Simulation summary

Formula	Space group	Case	Theory	Remark	Result	expt.
Sr2CaWO6	#225	holes	r²SCAN+SOC	-	Seebeck coefficient at 600 K (doping 1e+18 per cm³) 821 μV/K; Seebeck coefficient at 600 K (doping 1e+19 per cm³) 622 μV/K; Seebeck coefficient at 600 K (doping 1e+20 per cm³) 424 μV/K; Seebeck coefficient at 600 K (doping 1e+21 per cm³) 228 μV/K	-
largely disordered Mg3Pt on top of Al2O3, interfacial oxygen 2 nm⁻²	-	-	r2SCAN	a learned potential made the glass; this method failed its lab check	effective work function 3.560 eV	-
Rh4CuAl5	#187	-	PBEsol	-	lowest optical phonon at the zone centre (negative if imaginary) 53.91 cm⁻¹; resistivity from phonons at 300 K (in the basal plane) 15.17 μΩ cm; resistivity from phonons at 300 K (along c) 10.08 μΩ cm; electron-phonon coupling constant λ 0.337; electrons' mean free path at 300 K 9.561 nm	-
Lu8O8H7F	#160	under 10 GPa pressure	r2SCAN	-	mean electron effective mass 0.85 electron masses	-
Pd2PtSb4	#12	-	r2SCAN	-	interband ε2 (3 eV) 12; interband ε2 (5 eV) 6.1	-
Bi2Se	P-3m1	-	r²SCAN+rVV10	-	mean Bader basin volume (Bi) 30.8 Å³; mean Bader basin volume (Se) 31.4 Å³	-
La8Co3Pt	#1	-	r2SCAN	-	bulk modulus 34 GPa	-
Na2BaAg2Sb2	#166	Mössbauer signal from 121Sb nuclei	r²SCAN+rVV10	-	isomer shift against InSb (Sb) 1.38 mm/s; quadrupole coupling (Sb) 4.40 mm/s; field gradient Vzz (Sb) -10.0 ×10²¹ V/m²; field gradient's asymmetry (Sb) 0.00	-
Sr2NpO4	#55	-	r2SCAN	-	sizes of spin moments (with spin-orbit coupling, Np) 2.43 μB; net spin moment (with spin-orbit coupling) 2.86 μB per formula unit	-
Rb3RuO3	#63	-	r2SCAN	-	field gradient Vzz (Ru) -20.0 ×10²¹ V/m²; field gradient's asymmetry (Ru) 0.45; quadrupole coupling size (Ru) 223 MHz; highest NQR line (Ru) 64.4 MHz	-
Yb4Mg4Fe3H22	#215	-	r2SCAN	-	sunlight absorbed by an opaque piece 83 %; daylight through a 10 nm film 81 %; mean interband ε2 from 800 to 2500 nm 4.2	-
amorphous Y0.6B0.4O1.5 on 4H-SiC	-	-	dielectric-dependent PBE0	a learned potential made the glass	theoretical insulator gap 6.82 eV	-
Ni3Co on top of ZrO2	-	-	r²SCAN with HSE06 band edges	a learned potential made the glass; doubtful	hole barrier 3.528 eV	-
LaGeS3	#14	at T = 300 K	r2SCAN	-	lattice thermal conductivity 1.4 W/(m K); isotopically pure lattice thermal conductivity 1.4 W/(m K); lattice thermal conductivity in 100 nm grains 1.0 W/(m K); lattice thermal diffusivity 0.89 mm²/s; isochoric heat capacity 1.56 MJ/(m³ K); heat capacity weighted anharmonic linewidth percent of frequency 2.6	-
Cs2Sc2UTe6	#12	-	r²SCAN+rVV10	-	field gradient Vzz (Cs) -9.61 ×10²¹ V/m²; field gradient's asymmetry (Cs) 0.11; quadrupole coupling size (Cs) 0.797 MHz; highest NQR line (Cs) 0.171 MHz; field gradient Vzz (Sc) -0.34 ×10²¹ V/m²; field gradient's asymmetry (Sc) 0.19	-
Pu2O3	Ia-3	-	r2SCAN	-	magnetisation 1.40 T	-
alpha-NdB3O6	-	silicon at the boron position (SiB), 8f lattice site located at 0.23, 0.43, 0.08	HSE06	4f levels left out	transition level above valence band (+1/-1) 4.72 eV; transition level below conduction band (+1/-1) 2.66 eV	-
La3BeAlS7	#173	antisite lanthanum on the aluminum sublattice (LaAl)	r²SCAN with HSE06 band edges	-	transition level above valence band (0/-2) 2.65 eV; transition level below conduction band (0/-2) 0.35 eV	-
rock salt AgCl	#225	-	r2SCAN	-	elastic constant (C11) 70.1 GPa; elastic constant (C12) 40.7 GPa; elastic constant (C44) 5.6 GPa	C11 75.85 GPa (single crystal, 20 K, ultrasonic), C12 36 GPa (single crystal, 298 K), C44 6.25 GPa (NaCl structure, single crystal, 298 K)
Rb2Sc2TiS6	#12	-	r²SCAN+SOC	-	valence spin splitting 0.00 meV; valence spin splitting coefficient α 0.00 eV Å; conduction spin splitting 0.00 meV; conduction spin splitting coefficient α 0.00 eV Å	-
Ba2Rh3PtSn4	#115	-	r2SCAN	-	electrons per atom (filled shells, Ba 5p) 6.0; band centre from the Fermi level (filled shells, Ba 5p) -13.34 eV; electrons per atom (filled shells, Rh 4d) 8.6; band centre from the Fermi level (filled shells, Rh 4d) -2.10 eV; electrons per atom (filled shells, Pt 5d) 9.1; band centre from the Fermi level (filled shells, Pt 5d) -3.35 eV	-
YSc2Sb	#63	-	r²SCAN+rVV10	-	electrons per atom (filled shells, Sb 5p) 3.9; band centre from the Fermi level (filled shells, Sb 5p) -3.20 eV	-
monoclinic Cu2SiS3	#9	nickel at the copper position (NiCu), lattice site 4a (0 0.25 0.5), growth environment most favourable for its incorporation	r²SCAN with HSE06 band edges	-	formation energy with Fermi level in mid gap 1.03 eV	-
BiFeO3	#160	-	r²SCAN+U	-	electrons per atom (filled shells, O 2p) 5.1; band centre from the valence band top (filled shells, O 2p) -2.44 eV	-
MgTe	#166	+1% equibiaxial strain in (0001)	HSE06+D3(BJ)	-	lowest optical phonon at the zone centre (negative if imaginary) 63.59 cm⁻¹	-
Sn2Cr3S8	#12	-	PBEsol+DMFT	-	largest lasting moment of a d shell in the paramagnet 3.123 μB; largest instantaneous moment of a d shell 3.365 μB	-
SrMg2P2	I4/mmm	-	PBEsol	-	volume 22.0 Å³ per atom	-
Fe2Ni2Ga	#166	-	r2SCAN	-	field gradient Vzz (Fe) 2.87 ×10²¹ V/m²; field gradient's asymmetry (Fe) 0.00; field gradient Vzz (Ni) -1.67 ×10²¹ V/m²; field gradient's asymmetry (Ni) 0.01; quadrupole coupling size (Ni) 6.53 MHz; highest NQR line (Ni) 3.26 MHz	-
DyPt2Si	#62	-	r2SCAN	-	field gradient Vzz (Si) 1.72 ×10²¹ V/m²	-
BaZn2Ge2	I4/mmm	-	LDA	-	density of states within about 0.2 eV of the Fermi level 0.194 states/eV per atom	-
BaMg2Cu2	I4/mmm	-	r2SCAN	-	resistivity times mean free path, ρλ (along c) 14.21 10⁻¹⁶ Ω m²	-
Hf6VC7	#12	neutral missing carbon atom (Va_C) (site 2 of 4), pure-element reservoirs, 42-atom supercell	PBEsol	-	formation energy 1.09 eV	-